Calculated properties

La3RhIrPtSn3 (space group No. 174) by r²SCAN => reflectivity at 450 nm 46 %, reflectivity at 550 nm 48 %, reflectivity at 633 nm 52 %, reflectivity at 650 nm 52 %
NaZn2AlTe4 (space group No. 121) by HSE06 => calculated smallest direct gap 2.19 eV, calculated Eg^SOC 1.93 eV, calculated direct band gap with SOC 1.93 eV
LiSrAs (space group No. 62) by r²SCAN => bulk modulus 42 GPa
Ag2CdSnTeS2Se (space group No. 8) by HSE06 => minimum distance from S to its nearest neighbors 2.439 Å, d_max from S to its first coordination shell 2.604 Å
SrAlVO5 (space group No. 15) by r²SCAN => magnitude of the Al quadrupole coupling constant 23.1 MHz, highest ν_NQR(Al) 6.83 MHz, Vzz(V) 2.12 ×10²¹ V/m², EFG asymmetry (V) 0.84, magnitude of the V quadrupole coupling constant 2.67 MHz, highest ν_NQR(V) 0.529 MHz
La2MnAgAs2O2 (space group P-4m2) by r²SCAN => partial DOS of La 5d states at EF per eV and La atom 0.072, partial DOS of La 4f states at EF per eV and La atom 0.029, partial DOS of Mn 3d states at EF per eV and Mn atom 0.23, partial DOS of Ag 4d states at EF per eV and Ag atom 0.14, partial DOS of As 4s states at EF per eV and As atom 0.009, partial DOS of As 4p states at EF per eV and As atom 0.67
Rb4Au6S5 (space group No. 190) by r²SCAN+rVV10 => electron effective mass 0.33 mₑ
MoSi2P4 (space group R3m) by r²SCAN => E_form -0.4 eV per atom
B1 ZrN, (110) in-plane biaxial strain of +1.6%, no out-of-plane cell relaxation by PET-MAD-S 1.6 (machine-learned potential) => strain energy 9.356 meV/atom, average in-plane stress (tensile positive) 7.518 GPa
La2PdO5 (space group No. 87) by r²SCAN => bulk modulus 128 GPa
K2Na2ZrS3Se (space group No. 8) by r²SCAN => lowest Γ-point phonon frequency excluding acoustic modes (imaginary reported as negative) 55.16 cm⁻¹, average high-frequency dielectric constant 2.867, mean long-wavelength refractive index 1.693
silver niobate–lanthanum scandate heterointerface grown on GdScO3(001) by a dielectric-dependent hybrid + SOC (remark: this method failed a lab check: barrier for electrons) => ΔEc (LaScO3 relative to AgNbO3) 3.13 eV
C18H32MnN2O8P2 (space group P-1) by r²SCAN+rVV10 => number of 2p electrons per nitrogen atom in filled states 3.2, occupied N 2p band center relative to the valence band maximum -5.54 eV, number of 1s electrons per hydrogen atom in filled states 0.6, occupied H 1s band center relative to the valence band maximum -6.63 eV, number of 3d electrons per manganese atom in filled states 5.2, occupied Mn 3d band center relative to the valence band maximum -1.81 eV
Cs3InO3 (space group No. 14), at T = 300 K by r²SCAN+rVV10 => frequency at which the normalised accumulated lattice thermal conductivity reaches 50% 25 cm⁻¹, frequency at which the normalised accumulated lattice thermal conductivity reaches 90% 106 cm⁻¹
HfTi2SnC (space group No. 123) by r²SCAN => V/N 16 Å3/atom
MoRu3 (space group No. 194) by r²SCAN (remark: without LO-TO splitting) => highest Γ-point phonon frequency 237 cm⁻¹
Mo4Ru6CoNi (space group No. 8), uniaxial strain ∥ [001]: -0.75% by r²SCAN => V/N 14 Å3/atom
PbZnSe2 (space group P4/mmm) by PBEsol => E_form -0.1 eV per atom
TmMgGa (space group No. 189), electron carriers by r²SCAN + SOC (remark: The undoped crystal's own electrons and holes change the coefficient by 10 μV/K or more up to 10²¹ per cm³ at 300 K, up to 10²¹ at 600 K and up to 10²¹ at 900 K, and the second set's often at heavier doping and lower temperature too. Those values hang on the overlap, and on giving electrons and holes the same relaxation time. r2SCAN can close a real gap. In the DFT code and without spin-orbit coupling, HSE06 gives these bands no gap) => highest power factor normalised by the relaxation time at 300 K 4.6 ×10¹⁰ W/(m K² s), highest power factor normalised by the relaxation time at 600 K 17 ×10¹⁰ W/(m K² s), highest power factor normalised by the relaxation time at 900 K 28 ×10¹⁰ W/(m K² s)
Pb2Sn2HgS5 (space group No. 8) by TASK (remark: doubtful) => electron effective mass 0.26 mₑ
YAg3S3 (space group R-3), holes by r²SCAN + SOC => Seebeck coefficient S at T = 300 K and doping concentration 1e+18 cm⁻³ 583 uV/K, Seebeck coefficient S at T = 300 K and doping concentration 1e+19 cm⁻³ 390 uV/K, Seebeck coefficient S at T = 300 K and doping concentration 1e+20 cm⁻³ 222 uV/K, Seebeck coefficient S at T = 300 K and doping concentration 1e+21 cm⁻³ 78 uV/K
TiSn9O20 (space group C2/m), interstitial Sn by HSE06 (remark: further charges may be stable) => (2+/1+) charge transition level above the VBM 3.20 eV, (2+/1+) charge transition level below the CBM 0.07 eV, (1+/0) charge transition level above the VBM 3.25 eV, (1+/0) charge transition level below the CBM 0.02 eV
HoFeSi (space group No. 129) by r²SCAN => bare conduction-electron plasma energy Ep 2.77 eV, lowest unscreened intraband plasma energy over electric-field directions 1.81 eV, lowest plasmon energy 16.32 eV, total solar absorptance of an opaque surface 50 %, T_lum (film thickness 10 nm) 36 %, bandwidth of hyperbolic dispersion 0.00 eV
LaTaS4 (space group No. 141) by r²SCAN + SOC => valence-band spin splitting Δv 0.00 meV, VB spin-splitting coefficient α 0.00 eV Å, conduction-band spin splitting Δc 0.00 meV, CB spin-splitting coefficient α 0.00 eV Å
Fe-B-Nb amorphous alloy (27 at.% B and 16 at.% Nb, balance Fe) by r²SCAN (remark: a learned potential made the glass) => dens. 7.469 g cm⁻³, formation energy relative to the pure elements -0.045 eV per atom
monoclinic tungsten trioxide-type tungsten trioxide (−101)–gold(001) interface by r²SCAN+rVV10 (remark: this method failed a lab check: a work of adhesion's change between two substrates) => interfacial cleavage energy 0.47 J/m2, work of adhesion Wad (at most 2γ_metal) 0.47 J/m2, contact angle θ 131 deg
amorphous tantalum aluminum zirconium oxide (Ta0.52Al0.35Zr0.13O2.085) by r²SCAN with HSE06's shift (remark: a learned potential made the glass) => calculated Tauc optical gap 4.926 eV, index of refraction at 633 nm 1.983
ScCu3 (space group No. 59) by r²SCAN => bandwidth of hyperbolic dispersion 0.00 eV, mean ε2 over 800–2500 nm (interband only, no Drude term) 31
willemite-type Zn2GeO4 by HSE06 (remark: without LO-TO splitting) => highest Γ-point phonon frequency 807 cm⁻¹ [expt.: highest zone-centre phonon = 802 cm⁻¹ (micro-Raman)]
epitaxial SrZrxTi1−xO3 (x = 0.75)/germanium(100) interface, with 6 added O atoms by r²SCAN+rVV10 (remark: an idealized interface; not checked against measurements) => inverse interface capacitance 1/Ci (ions frozen) 5.5 m²/F, EOT adder in the frozen-ion approximation 1.9 Å
Sc6O (space group No. 162) by r²SCAN => elastic constant C11 135 GPa, elastic constant C12 51.9 GPa, elastic constant C13 32.3 GPa, elastic constant C33 151 GPa, elastic constant C44 41.9 GPa, elastic constant C15 0.1 GPa
FeCoNi2 (space group No. 65) by r²SCAN => Fe local moment 3.02 μ_B, Co local moment 2.01 μ_B, Ni local moment 0.79 μ_B